DFT results

formula & space group & system & experimental value & method & remark & result \\
\hline
AsHS$_2$ & Pna2$_1$, #33 & start: r²SCAN & - & G0W0 from r2SCAN & - & smallest direct energy gap from single-shot GW with r²SCAN orbitals and eigenvalues 4.21 eV; difference between the direct and fundamental band gaps (G0W0 from r2SCAN) 0.14 eV \\
C$_8$H$_{12}$CuN$_6$O$_6$ & P-1, #2 & - & volume 10.09 Å³/atom (123 K, diffraction) & r2SCAN+rVV10 & - & volume 9.6 Å^3/atom \\
Co$_2$Ti$_3$W(PO$_4$)$_6$ & R3, #146 & - & - & r2SCAN+U & - & effective valence band density of states (300 K) 5.7e+20 per cm³; E(VB) − E(VB−1) in the spin channel of the valence-band maximum 0.17 eV; depth of the opposite-spin valence-band top below the VBM 2.47 eV \\
LiTl$_3$Th$_2$Te$_6$ & C2/m, #12 & - & - & r2SCAN+rVV10 & - & electric field gradient V$_{zz}$ at Li -0.009 ×10²¹ V/m²; η of the EFG at Li 0.14; magnitude of C$_Q$(Li) 0.0084 MHz; highest zero-field quadrupole resonance frequency of the Li nuclei 0.0042 MHz; electric field gradient V$_{zz}$ at Th 1.20 ×10²¹ V/m²; η of the EFG at Th 0.20 \\
Pd(110) (Fm-3m) deposited on Sr$_2$B$_2$O$_5$(001) (P2$_1$/c) & - & - & - & r2SCAN+rVV10 & this method failed a lab check: work of separation & work of separation W$_{sep}$ 1.32 J m-2 \\
Ca$_3$Ni$_6$PtB$_2$ & R-3m, #166 & - & - & r²SCAN & - & ε$_2$ at 3 eV excluding the intraband (Drude) term 8.7; ε$_2$ at 5 eV excluding the intraband (Drude) term 6.6 \\
ordered Ba$_{0.5}$Sr$_{0.5}$Mg$_2$AuAg & Amm2, #38 & - & - & PBEsol & - & isotropic aggregate V$_P$ 3.317 km s⁻¹; aggregate shear-wave velocity V$_S$ 1.612 km s⁻¹; θ$_D$ from elastic constants 186.0 K \\
Ba$_3$RuO$_6$ & P2$_1$/c, #14 & - & - & r2SCAN+rVV10 & - & largest local moment 1.04 μ_B; magnetization 0.00 T; magnetic energy difference ΔE = E$_{other}$ − E$_{FM}$ (lowest-energy other order) -1 meV per magnetic atom \\
SiTe & P-3m1, #164 & 2D sheet, 4 layers & - & r2SCAN+rVV10 & doubtful & cleavage energy E$_{cl}$ 0.29 J m-2 \\
TiTc(100) (Pm-3m) deposited on RuGe(100) (P2$_1$3) & - & - & - & r2SCAN+rVV10 & - & shortest film–substrate distance 2.34 Å; interface dipole potential step ΔV -0.33 eV \\
Ni$_2$GaSeS$_2$ & P1, #1 & - & - & HSE06 & - & theoretical bandgap energy 1.23 eV \\
Be1 Cd1 Ge1 O2 S2 & C2, No. 5 & - & - & MS0 & - & electron effective mass 0.26 m_e \\
Ti$_6$Al$_3$C$_2$N & Cm, #8 & - & - & LDA & - & electronic density of states near the Fermi level (within about 0.4 eV) 0.465 states/eV per atom \\
Bi(SeO3)Cl & P212121 & - & - & r²SCAN & - & E_above_hull 0.0 meV per atom; cohesive energy E$_c$ 3.54 eV/atom; ρ$_{calc}$ 5.45 g/cm3; formation energy per atom including spin-orbit coupling -1.012 eV/atom \\
ordered Mg$_{0.75}$Zn$_{0.25}$Se & P-43m, #215 & Al-for-Zn substitution (Al$_{\mathrm{Zn}}$) & - & HSE06 & - & transition level ε(+1/0) measured from the VBM 3.20 eV; transition level ε(+1/0) measured down from the CBM 0.05 eV \\
Sr2Ga & C2/m & - & - & r²SCAN & - & cohesive energy E$_c$ 2.43 eV/atom; ρ$_{calc}$ 3.43 g/cm3 \\